tetragonal LaPdPtGe₂ (lanthanum palladium platinum germanide) [P4/nmm] by r2SCAN meta-GGA → bulk modulus 128 GPa
tetragonal Sr₂CaAg₂ intermetallic [P4/mbm], (110)-oriented surface, 2 Ca termination above Sr by r2SCAN meta-GGA → work function 2.65 eV
MgMnAu2 [Fm-3m], (110) surface, 9.0 Å film by HSE06 hybrid DFT (remark: doubtful: it includes the strain energy of another functional's geometry) → surface energy 0.96 J/m2
monoclinic BiSc₃PO [P2₁/m] by r2SCAN meta-GGA → unscreened plasma energy of free electrons 2.05 eV, least unscreened plasma energy over polarisations 1.41 eV, lowest plasmon 15.25 eV, sunlight absorbed by an opaque piece 62 %, daylight through a 10 nm film 35 %, width of hyperbolic range 0.00 eV
Zr3Zn4Sn2 [C2/m] by r2SCAN meta-GGA → electrons per atom (filled shells, Sn 5p) 3.4, band centre from the Fermi level (filled shells, Sn 5p) -3.36 eV
hexagonal BaZnPb intermetallic [P6₃/mmc] by r2SCAN meta-GGA → interband ε2 (3 eV) 12, interband ε2 (5 eV) 7.1
monoclinic Mn₂Te₃ (manganese telluride) [P2₁/m] by r2SCAN meta-GGA → elastic constant (C44) 13.7 GPa, elastic constant (C55) 14.8 GPa, elastic constant (C66) 13.7 GPa, elastic constant (C15) 2.3 GPa, elastic constant (C25) 0.9 GPa, elastic constant (C35) 2.2 GPa
monoclinic Co₃Ni₂Pd₂ intermetallic [C2/m] by r2SCAN meta-GGA → nearest neighbours (Co–Co) 2.36 Å, nearest neighbours (Co–Ni) 2.41 Å, nearest neighbours (Co–Pd) 2.56 Å
triclinic C₁₀H₁₈MgN₁₂O₆ [P1̄] by r2SCAN+rVV10 → electrons per atom (filled shells, C 2p) 2.7, band centre from the valence band top (filled shells, C 2p) -5.31 eV, electrons per atom (filled shells, O 2p) 5.1, band centre from the valence band top (filled shells, O 2p) -3.54 eV, electrons per atom (filled shells, N 2p) 3.4, band centre from the valence band top (filled shells, N 2p) -3.68 eV
hexagonal WGd₃O₆Cl₃ [P6₃/m] by r2SCAN meta-GGA → vibrational free energy (50 K) 55 meV/atom, vibrational free energy (100 K) 52 meV/atom, vibrational free energy (200 K) 39 meV/atom, vibrational free energy (298 K) 18 meV/atom, vibrational free energy (600 K) -87 meV/atom, vibrational free energy (1000 K) -281 meV/atom
tetragonal Zr₆MoAg intermetallic [I4/mmm] by r2SCAN meta-GGA → volume 21.2 Å³/atom
Sr2MgH6 [P-3m1], holes by HSE06 + spin-orbit coupling → Seebeck coefficient at 300 K (doping 1e+18 per cm³) 622 μV/K, Seebeck coefficient at 300 K (doping 1e+19 per cm³) 424 μV/K, Seebeck coefficient at 300 K (doping 1e+20 per cm³) 228 μV/K, Seebeck coefficient at 300 K (doping 1e+21 per cm³) 56 μV/K
TiPt5Ga [P4/mmm], (100) surface, ending in TiPt2 over Pt3Ga by r2SCAN meta-GGA → work function 4.97 eV
Rb2K2BeAs2 [R-3m], (11-20) surface, 8.5 Å film by r2SCAN meta-GGA → surface ionization energy 2.69 eV
monoclinic barium molybdate (BaMoO₄) [P2₁/m], (100)-oriented surface, thickness t = 13.8 Å by HLE17 → calculated smallest direct gap 4.187 eV; vs observed: bulk BaMoO4 (scheelite, I41/a): optical gap 4.47 eV (powder, ball-milled 30 min at 850 rpm, crystallite size 27 nm, UV-Vis absorption)
monoclinic In₂BaTe₃Se [C2] by DFT (PBEsol) → mean electronic relative permittivity 8.844, long-wavelength refractive index (mean over directions) 2.974
rhombohedral Cs₃La₃PuTe₈ (cesium lanthanum plutonium telluride) [R3̄m] by r2SCAN+rVV10 → formation energy -1.60 eV/atom
tetragonal In₂MgSiN₄ [I4̄2m] by r2SCAN meta-GGA → lowest optical phonon at the zone centre (negative if imaginary) 147.5 cm⁻¹, mean electronic relative permittivity 5.495, long-wavelength refractive index (mean over directions) 2.344
cubic Fr₂TlLuF₆ (francium thallium lutetium fluoride) [Fm3̄m] by r2SCAN meta-GGA → energy above hull 0.0 meV/atom, density 6.99 g/cm³, formation energy with spin-orbit coupling -3.290 eV/atom
trigonal Ga₆N₂P₃As [P3m1] by DFT (PBEsol) → lowest optical phonon at the zone centre (negative if imaginary) 45.40 cm⁻¹
InAlP2 [I-42d] by GW (G₀W₀@r2SCAN) → calculated least direct gap 2.57 eV, quasiparticle weight at valence top 0.77, quasiparticle weight at conduction bottom 0.80, calculated band gap with spin-orbit coupling 2.55 eV, calculated least direct gap with spin-orbit coupling 2.55 eV; vs observed: Al0.5In0.5P (alloy, F-43m): smallest direct gap 2.61 eV (film, 6e+17 carriers per cm³, p-type cladding layer in laser structure, photoreflectance); In0.5Al0.5P (zincblende random alloy, F-43m): smallest direct gap 2.6 eV (film, low-temperature optical absorption)
monoclinic Na₅H₃F₂ [C2/m] by DFT (PBEsol) → bulk modulus 32 GPa
LaCuSnS3 [P21/m] by r2SCAN meta-GGA → elastic constant (C44) 37.5 GPa, elastic constant (C55) 10.0 GPa, elastic constant (C66) 25.5 GPa, elastic constant (C15) -3.6 GPa, elastic constant (C25) -3.0 GPa, elastic constant (C35) 1.5 GPa
rhombohedral V₂CTe₂ [R3̄m] by HSE06 hybrid DFT → calculated band gap 0.00 eV
orthorhombic disulfur dichloride (S₂Cl₂) [Fdd2] by r2SCAN+rVV10 shifted to the HSE06 gap → refractive index at 589 nm (along a) 2.10, refractive index at 589 nm (along b) 2.18, refractive index at 589 nm (along c) 2.04
6H-CrBaO₃ by r2SCAN+U (remark: has imaginary modes; may be too low, without LO-TO splitting) → highest phonon frequency 724 cm-1
CuMn4AlSe8 [F-43m] by r2SCAN meta-GGA → rms displacement along one axis at 0 K (Cu) 0.050 Å, rms displacement along one axis at 0 K (Mn) 0.047 Å, rms displacement along one axis at 0 K (Al) 0.053 Å, rms displacement along one axis at 0 K (Se) 0.044 Å
triclinic La₂MnFeO₆ (lanthanum manganese iron oxide) [P1̄] by r2SCAN+U → formation energy -2.88 eV/atom
columbite-type nickel metavanadate [Pbcn] by r2SCAN+U → energy above competing phases 7 meV/atom
MgFe3Cr8O16 [P-4m2] by r2SCAN+U → net magnetic moment 0.00 μB/atom
tetragonal Na₅Al₃F₁₄ (sodium aluminum fluoride) [P4/mnc] by HSE06+D3 → volume 11.3 Å³/atom; vs observed: volume 11.63 Å³/atom (diffraction)
LaNi9Si2 [I41/amd] by r2SCAN meta-GGA → states at the Fermi level 0.54 per eV per atom